| formula | symmetry | system | method | remark | result | measured |
|---|---|---|---|---|---|---|
| barium gallium telluride (BaGa2Te4) | Cccm | T = 300 K | r2SCAN+rVV10 | - | median phonon mean free path for heat conduction 29 nm; thermal-conductivity-weighted median phonon group velocity 1.5 km/s; κ-weighted median phonon relaxation time 19 ps | - |
| wurtzite-stannite Cu2MgSiS4 | - | - | derived from DFT (r2SCAN) | - | energy gap Eg of the r²SCAN calculation used as input to G₀W₀ 2.22 eV | - |
| intermetallic Y2HfRh2 | P4/mbm | (100) surface plane, 6.9 Å thick | vdW-DF-cx | - | work function φ 2.69 eV | - |
| intermetallic Nb2CrFe | Fm-3m | - | HSE06 | - | wavenumber of the lowest-lying optical phonon at the Brillouin zone centre (negative if imaginary) 233.1 cm^-1 | - |
| MgCd3Hf4N8 | C2 | on the lattice of MgZn3Hf4N8 | PBEsol | - | calculated lowest direct band-gap energy E_dir 2.220 eV | - |
| Ge2 O6 Sr1 Zn1 | C2/c | - | r²SCAN | - | 3d orbital population per Zn atom (occupied states) 9.9; VBM-referenced center of mass of the occupied Zn 3d partial DOS -3.92 eV; 4s orbital population per Ge atom (occupied states) 0.5; VBM-referenced center of mass of the occupied Ge 4s partial DOS -7.09 eV; 4p orbital population per Ge atom (occupied states) 1.0; VBM-referenced center of mass of the occupied Ge 4p partial DOS -3.71 eV | - |
| Hf2 N2 O1 | P1 | - | r2SCAN shifted to the HSE06 gap | - | refractive index in the long-wavelength limit 2.47; high-frequency dielectric constant ε∞ 6.10; RI at 589 nm 2.56; Δn (long-wavelength limit) 0.022; Δn at 589 nm 0.027; V-number 21 | - |
| scheelite LiLuF4 | - | T = 600 K | r²SCAN | - | median phonon mean free path for heat conduction 17 nm; thermal-conductivity-weighted median phonon group velocity 2.3 km/s; κ-weighted median phonon relaxation time 6.9 ps | - |
| Gd3Al5O12 garnet | - | - | HSE06 | - | calculated minimum vertical gap between the valence and conduction bands 5.99 eV; calculated band gap in the presence of spin-orbit coupling 5.97 eV | optical gap = 5.87 eV (garnet, UV/vis absorption) |
| largely disordered LuRe deposited on amorphous ZrO2, with 7 interfacial O atoms per nm² | - | - | r2SCAN with HSE06 band edges | a learned potential made the glass; doubtful | hole Schottky barrier 4.457 eV | - |
| strontium iridium silver germanide (SrIrAgGe) | P4/nmm | - | r²SCAN | - | real part of the dielectric constant at a wavelength of 633 nm -4.4; Im(ε) at 633 nm 14 | - |
| S2 Te1 Zn3 | Cc | Zn vacancy defect, position 4a, x/a = 0.04, y/b = 0.24, z/c = 0.5 | r2SCAN with HSE06 band edges | - | ZPL energy for electron capture by the -1 charge state 1.52 eV; relaxation energy for electron capture in charge state -1 0.44 eV; average phonon energy for electron capture in charge state -1 18 meV; lower-bound Huang-Rhys factor for capture of an electron by the defect with charge -1 24.4; classical electron capture barrier for charge state -1 0.67 eV; vertical emission energy for radiative electron capture by the -1 state 1.08 eV | - |
| iron silicide (Fe5Si) | P-3m1 | - | PBEsol+DMFT at 600 K with a fixed double counting | - | spectral weight on magnetic ions normalised to the total at the poorer edge of the DMFT energy gap, assigned 0 if there is no gap or a broad band sets it 0.00 % | - |
| intermetallic Co3Ni | Pmmn | - | r²SCAN | - | m(Ni) 0.71 μB | - |
| gallium tin selenide (GaSnSe) | R-3m | - | r2SCAN+rVV10 | - | occupied Sn 5p band centre relative to EF -3.42 eV; 4p orbital population per Se atom (occupied states) 4.4; occupied Se 4p band centre relative to EF -4.11 eV | - |
| Co | Pm-3n | - | PET-OMat-S (machine-learned potential) | - | atomic volume 11.0 Å³/atom | Co (Fm-3m): volume = 11.13 Å³/atom (291 K, diffraction) |
| Ge1 Ir2 Si1 V2 | Pm | - | r²SCAN | - | E_above_hull 30 meV/atom; atomization energy per atom 6.01 eV per atom; ρ 10.23 g/cc; formation energy E_f calculated with spin–orbit coupling (SOC) -0.646 eV per atom | - |
| chromium vanadium iodide (CrVI4) | P-1 | - | r2SCAN+U+rVV10 | - | E_above_hull 9 meV/atom; ρ 5.12 g/cc; formation energy E_f calculated with spin–orbit coupling (SOC) -0.644 eV per atom | - |
| B2 Ru5 Sc2 Si1 | P4/mbm | - | r²SCAN | - | color coordinate L* 69; colour parameter a* 5; colour coordinate b* -2; colour coordinate C* (CIELAB) 6 | - |
| yttrium niobium manganese silicide (Y2NbMnSi2) | P-4m2 | - | r²SCAN | - | average Y Bader charge 1.51 e; average Nb Bader charge 0.61 e; average Mn Bader charge 0.09 e; average Si Bader charge -1.86 e | - |
| Cr3 Na3 S8 Si1 | R-3m | - | r²SCAN | - | maximum sphere-projected spin moment 2.74 μB | - |
| lithium zirconium fluoride (Li2ZrF6) | C2/c | mobile electrons | r2SCAN + SOC | The electrons are so heavy that they may hop rather than move in bands, which the calculation assumes | thermopower at 600 K for a doping level of 1e+18 cm⁻³ -814 uV/K; thermopower at 600 K for a doping level of 1e+19 cm⁻³ -616 uV/K; thermopower at 600 K for a doping level of 1e+20 cm⁻³ -417 uV/K; thermopower at 600 K for a doping level of 1e+21 cm⁻³ -215 uV/K | - |
| Br2 Fe2 I6 Ni1 | P-3 | - | r2SCAN+U+rVV10 | - | 3d orbital population per Ni atom (occupied states) 8.5; VBM-referenced center of mass of the occupied Ni 3d partial DOS -3.88 eV; 3d orbital population per Fe atom (occupied states) 6.0; VBM-referenced center of mass of the occupied Fe 3d partial DOS -5.66 eV; 5p orbital population per I atom (occupied states) 5.4; VBM-referenced center of mass of the occupied I 5p partial DOS -1.83 eV | - |
| scandium manganese carbide (Sc2Mn17C2) | C2/m | - | r²SCAN | - | N_3d(EF) of Sc in states/(eV·Sc atom) 0.67; N_3d(EF) of Mn in states/(eV·Mn atom) 0.52; N_2p(EF) of C in states/(eV·C atom) 0.12 | - |
| Pb6B10O21 | P-1 | interstitial H, in the growth that favours it most | r2SCAN with HSE06 band edges | - | midgap formation energy 0.95 eV | - |
| Ga1 In1 S1 Se1 | P3m1 | 2D slab, 1-layer | HSE06+D3 | - | cleaving energy 0.19 J m⁻² | - |
| perovskite PrScO3 | - | T = 300 K | r²SCAN | - | third-order anharmonic force in classically sampled thermal configurations as a percent of the harmonic force 14; four-phonon scattering as a percentage of all scattering of heat-carrying phonons 8; tunnelling contribution as a percentage of thermal conductivity 7 | - |
| Al3 Cu1 P2 Se2 | P-4m2 | - | r²SCAN | - | ρ 3.60 g/cc; energy relative to competing phases 6 meV/atom; atomization energy per atom 4.06 eV per atom | - |
| Cd3 S1 Te2 | P3m1 | - | r²SCAN | - | atomic volume 31.8 Å³/atom | - |
| scheelite-type ZrGeO4 | - | - | HSE06 | - | calculated electronic band gap 5.77 eV | - |
| Cr1 Fe1 Ge1 Se4 | P4122 | - | HSE06 | - | calculated electronic band gap 0.00 eV | - |
| double perovskite Ba2CdWO6 | Fm-3m | - | r²SCAN | - | VB1–VB2 splitting 0.00 eV | - |